Computed values

Zr5Sn4 in P63/mcm by DFT-r2SCAN => rms displacement of Zr along c at 298 K 0.073 Å, root mean square atomic displacement (Zr, ⊥ c, 298 K) 0.074 Å, rms displacement of Sn along c at 298 K 0.077 Å, root mean square atomic displacement (Sn, ⊥ c, 298 K) 0.072 Å
Nb<sub>2</sub>Rh<sub>3</sub>Pt<sub>3</sub> in Pmmm by DFT-r2SCAN => average Bader charge of Nb 1.62 e, average Bader charge of Rh -0.35 e, average Bader charge of Pt -0.73 e
NaTi<sub>2</sub>TaN<sub>4</sub> in P6<sub>3</sub>/mmc by DFT-r2SCAN => E<sub>form</sub> -1.50 eV per atom
WBe22 in Fd-3m by DFT-r2SCAN => W 5d PDOS per atom integrated over occupied states 5.1, tungsten 5d band centre (filled states only, Fermi level at zero) -2.67 eV
La<sub>6</sub>GeS<sub>5</sub> in C2/m by r2SCAN+rVV10 => real dielectric function ε<sub>1</sub>(633 nm) 1.0, imaginary part of the relative permittivity at 633 nm 5.8
face-centered cubic iridium, -2.25% [111] uniaxial strain, lateral dimensions fixed by DFT-r2SCAN => e-ph resistivity at 300 K (I ∥ ab) 4.214 μΩ cm, ρ<sub>c</sub> (phonon-limited, 300 K) 4.265 μΩ cm, λ 0.407, electron mean free path λ (300 K) 9.339 nm; vs experimental value: unstrained Ir (Fm-3m): resistivity = 5.26 μΩ cm (298 K), resistivity = 5.3 μΩ cm (293 K), electron–phonon coupling constant = 0.34 (by McMillan's formula, inverted McMillan formula from Tc and the Debye temperature)
ZrMnSi<sub>2</sub> in Immm, u: 7.0, double counting: fixed, bands: r2scan, kelvin: 600 by r2SCAN+DMFT at 600 K with U = 7 eV and a fixed double counting => relative DMFT spectral weight of the magnetic ions at the poorer gap edge (taken as 0 for no gap or a gap set by a wide band) 0.00 %
FeNi3Pt in P-1 by DFT-r2SCAN => maximum ρλ over the transport axes 11.7 ×10⁻¹⁶ Ω m², spin polarization P of the electric current 73 %
cubic Laves phase YCo<sub>2</sub> in Fd-3m by DFT-r2SCAN => maximum on-site magnetic moment 1.47 μ_B, spontaneous magnetization 0.50 T, modulus of the electron spin polarization P(E<sub>F</sub>) 75 %, energy of the lowest non-ferromagnetic order relative to the ferromagnetic state 35 meV per magnetic atom; vs experimental value: YCo2 (amorphous): saturation moment per atom = 1.07 μB (approximate, moment per Co atom)
ScCu<sub>2</sub>In<sub>3</sub> in P6/mmm by PET-OMat-S (machine-learned potential) => frequency of the lowest Γ-point optical mode (negative values denote imaginary frequencies) -61.74 1/cm
CuMg4O5 in C2/m, (60-1) surface, ending in CuMg4O5 over CuMg4O5 by DFT-r2SCAN => local magnetic moment of the topmost Cu atoms 0.59 μ_B
Y3Co2Ga in P4/mmm, -2.25% biaxial strain in the (001) plane by HSE03 => total magnetic moment per atom 0.25 μ_B/atom
Ag<sub>2</sub>MgCr<sub>2</sub>O<sub>8</sub> in Amm2 by DFT-r2SCAN => Pugh's ductility index (B/G) 4.44, longitudinal wave velocity 4.38 km/s, shear wave velocity 1.82 km/s, average speed of sound 2.06 km/s, characteristic Debye temperature Θ 256 K, amorphous limit of the lattice thermal conductivity 0.78 W/mK
BaAl2O4 in P6322 by DFT-r2SCAN => wavenumber of the most intense infrared band 842 1/cm, absolute infrared intensity of the most intense band 1364 km/mol, sum of IR intensities 4233 km/mol, highest infrared-active longitudinal optical mode frequency 980 1/cm
Sc<sub>7</sub>Zn<sub>3</sub>B<sub>10</sub> in Amm2 by DFT-r2SCAN => total magnetic moment per atom 0.00 μ_B/atom
molybdenum diselenide (0001) (P6<sub>3</sub>/mmc) grown on barium orthovanadate (0001) (R-3m) by r2SCAN+rVV10 => ideal work of separation (W<sub>sep</sub>) 0.331 J/m2, minimum interfacial distance 3.58 Å, interface dipole Δ 0.447 eV
Heusler Co<sub>2</sub>VGa by r2SCANh => Co spin magnetic moment m<sub>s</sub> 1.35 μ_B, V spin magnetic moment m<sub>s</sub> 0.36 μ_B
AgBO2 in C2/c by rVV10 => hole conductivity effective mass (directional harmonic mean) 1.923 mₑ, VRH shear modulus G 25.24 GPa, polycrystalline Young's modulus (Hill) 68.84 GPa, ν<sub>H</sub> 0.364, longitudinal acoustic velocity (polycrystalline average) 4.855 km/s
TaCo<sub>4</sub>Rh in F-43m by DFT-r2SCAN => total magnetic moment per atom 1.20 μ_B/atom
BaP<sub>3</sub> in C2/m, P-site Si, crystallographic site 4i, (x, y, z) = (0.41, 0, 0.02) by r2SCAN+rVV10 with HSE06 band edges => (+1/0) defect level above the top of the valence band 0.52 eV, (+1/0) defect level below the bottom of the conduction band 0.65 eV, (0/−1) defect level above the top of the valence band 0.61 eV, (0/−1) defect level below the bottom of the conduction band 0.56 eV
Co<sub>12</sub>Rh<sub>13</sub>H<sub>7</sub> in R-3m by DFT-r2SCAN => mean atomic volume 10.3 Å3/atom
RhNi<sub>2</sub>Sn in P4/mmm by DFT-r2SCAN => total magnetic moment per atom 0.26 μ_B/atom
C<sub>32</sub>H<sub>16</sub>Cl<sub>2</sub>GeN<sub>8</sub> in P-1 by r2SCAN+rVV10 => hole effective mass at 18° from the b axis 1.1 mₑ, effective mass of holes in a direction inclined at 10° to [10−1] 3.1 mₑ, effective mass of holes in a direction inclined at 20° to [1−11] 6.0 mₑ
C<sub>12</sub>H<sub>18</sub>BBrN<sub>3</sub>P in P-1 by r2SCAN+rVV10 shifted to the HSE06 gap => n(0) 1.75, ion-clamped dielectric constant 3.06, RI at 589 nm 1.79, Δn (long-wavelength limit) 0.339, Δn(589 nm) 0.394, Abbe no. 23
NiPd4Pt in P2/m by DFT-r2SCAN => average Bader charge of Ni 0.48 e, average Bader charge of Pd -0.04 e, average Bader charge of Pt -0.31 e
C<sub>8</sub>H<sub>12</sub>FN<sub>7</sub>O<sub>3</sub> in P-1 by r2SCAN+rVV10 => energy offset between the first and second valence bands 0.00 eV
Li4As2O7 in P-1, at 600 K by DFT-r2SCAN => lattice thermal conductivity (κ<sub>l</sub>) along [100] 3.3 W/mK, LTC along the b-axis 3.2 W/mK, lattice thermal conductivity along the c axis 3.1 W/mK
Mg2IrPt in P4/mmm by DFT-r2SCAN => E<sub>form</sub> -0.63 eV per atom
AgCoSe2 in I-42d by PBEsol+DMFT => maximum long-time d-shell magnetic moment in the paramagnetic phase 2.764 μ_B, maximum equal-time d-shell moment 2.885 μ_B
Hf6PtZn5 in Immm by DFT-r2SCAN => Hf 5d PDOS per atom integrated over occupied states 3.5, hafnium 5d band centre (filled states only, Fermi level at zero) -2.37 eV, Pt 5d PDOS per atom integrated over occupied states 8.8, platinum 5d band centre (filled states only, Fermi level at zero) -4.35 eV, Zn 3d PDOS per atom integrated over occupied states 9.9, zinc 3d band centre (filled states only, Fermi level at zero) -7.69 eV
zinc tin phosphide (110) (I-42d) grown on La<sub>2</sub>TiO<sub>5</sub>(001) (Pnma) by r2SCAN+rVV10 => ideal work of separation (W<sub>sep</sub>) 1.24 J/m2, minimum interfacial distance 1.96 Å, interface dipole Δ 2.15 eV
SrCuGa2 in Cmcm by DFT-r2SCAN => reflectance at a wavelength of 450 nm 49 %, reflectance at a wavelength of 550 nm 46 %, reflectance at a wavelength of 633 nm 48 %, reflectance at a wavelength of 650 nm 48 %